[vdW-DF3-opt1] CoPt2Al4 (R-3m), (10-11) surface, 10.7 Å film: density of states within about 0.2 eV of the Fermi level = 0.228 states/eV per atom
[r2SCAN+SOC] CoPt3 (Pm-3m), +3% biaxial strain in the (001) plane (remark: doubtful: the run may have ended in a false, metastable or unconverged electronic or spin state): density of states within about 0.2 eV of the Fermi level = 1.175 states/eV per atom, largest spin moment on one atom = 2.279 μB, largest orbital moment on one atom, in size = 0.088 μB; vs measured: unstrained CoPt3 (Pm-3m): ordered moment 1.64 μB (for Co, polarized neutron diffraction)
[PBEsol] Sc4AsSe3 (Cmmm): density of states within about 0.2 eV of the Fermi level = 0.472 states/eV per atom, shear modulus (Hill average) = 50.41 GPa, Young's modulus (Hill average) = 127.3 GPa, Poisson's ratio (Hill average) = 0.262, longitudinal speed of sound in a polycrystal = 5.499 km/s, transverse speed of sound in a polycrystal = 3.122 km/s
[HSE06] rock-salt InSe (Fm-3m), biaxially strained by +1.5% in the (001) plane: density of states within about 0.2 eV of the Fermi level = 0.413 states/eV per atom, mean Fermi velocity = 9.368 10⁵ m/s, energy relative to the unstrained cell = 1.501 meV/atom, mean in-plane stress, positive in tension = 0.584 GPa
[OFR2] Mo3Cr2 (P4/mmm), +2.4% uniaxial strain along [001]: density of states within about 0.2 eV of the Fermi level = 0.629 states/eV per atom, energy relative to the unstrained cell = 9.026 meV/atom, uniaxial stress, positive in tension = 8.802 GPa
[rev-vdW-DF2] Ta4IrCu3 (Pmmm), +2.25% uniaxial strain along [010]: density of states within about 0.2 eV of the Fermi level = 0.744 states/eV per atom
[vdW-DF2] Nb5CrMn4 (P4/mmm), biaxially strained by -4.5% in the (001) plane: density of states within about 0.2 eV of the Fermi level = 0.600 states/eV per atom, largest spin moment on one atom = 0.000 μB
[HISS] LaPt3 (Pm-3m): density of states within about 0.2 eV of the Fermi level = 0.450 states/eV per atom
[r2SCAN] Cu2HgGeSeTe3 (Cm), +2.4% biaxial strain in the (001) plane, other dimensions held: density of states within about 0.2 eV of the Fermi level = 0.068 states/eV per atom, energy relative to the unstrained cell = 10.22 meV/atom, mean in-plane stress, positive in tension = 2.491 GPa
[N12] Ag7Al3 (P-1), (100) surface, 7.8 Å film (remark: doubtful): density of states within about 0.2 eV of the Fermi level = 0.270 states/eV per atom
[PBEsol] CoPt (I41/amd): density of states within about 0.2 eV of the Fermi level = 1.120 states/eV per atom, mean Fermi velocity = 3.256 10⁵ m/s, spin polarisation near the Fermi level = -59.57 %, shear modulus (Hill average) = 101.5 GPa, Young's modulus (Hill average) = 268.5 GPa, elastic constant C11 = 315.3 GPa; vs measured: CoPt (phase not stated): Young's modulus 196.13 GPa (tempered after quenching, partly ordered)
[LDA+SOC] PbSi4C (Imm2): density of states within about 0.2 eV of the Fermi level = 0.291 states/eV per atom